{"compound": "RuSF", "space_group": "#156", "method": "r²SCAN+rVV10", "formation energy from the elements [eV atom⁻¹]": -1.02}
{"compound": "Pt2AgB", "space_group": "#11", "method": "AM05", "remark": "doubtful: it includes the strain energy of another functional's geometry", "formation energy from the elements [eV atom⁻¹]": -0.21}
{"compound": "MgTiO3", "space_group": "#2", "method": "r²SCAN+rVV10", "formation energy from the elements [eV atom⁻¹]": -3.13, "observed": "MgTiO3 (R-3): formation enthalpy -1570 kJ/mol (298 K, Kubaschewski's thermochemical tables)"}
{"compound": "MgTi2Ir", "space_group": "#225", "method": "DFT (PBEsol)", "formation energy from the elements [eV atom⁻¹]": -0.33}
{"compound": "BeSnCl4", "space_group": "#31", "method": "r²SCAN+rVV10", "formation energy from the elements [eV atom⁻¹]": -1.42}
{"compound": "CuInSnTe4", "space_group": "I-4", "method": "HSE06 hybrid DFT", "formation energy from the elements [eV atom⁻¹]": -0.32}
{"compound": "Fe2NiPt", "space_group": "#123", "method": "r2SCAN meta-GGA", "formation energy from the elements [eV atom⁻¹]": -0.25}
{"compound": "ordered Hf0.75Zr0.25Se2", "space_group": "#10", "method": "DFT (PBEsol)", "remark": "doubtful: it relaxed to a cell whose proportions differ from the given one's by over 8%", "formation energy from the elements [eV atom⁻¹]": -1.18}
{"compound": "Ti6Fe5Rh", "space_group": "#65", "method": "r2SCAN meta-GGA", "formation energy from the elements [eV atom⁻¹]": -0.33}
{"compound": "GeO2", "space_group": "#1", "method": "r2SCAN meta-GGA", "formation energy from the elements [eV atom⁻¹]": -1.69, "observed": "GeO2 (phase not stated): formation enthalpy -580 kJ/mol (298 K)"}
{"compound": "rutile NiF2", "space_group": "#136", "method": "rVV10", "formation energy from the elements [eV atom⁻¹]": -1.89, "observed": "formation enthalpy -651.5 kJ/mol (298 K)"}
{"compound": "KBiTi2O6", "space_group": "#99", "method": "DFT (PBEsol)", "formation energy from the elements [eV atom⁻¹]": -2.51}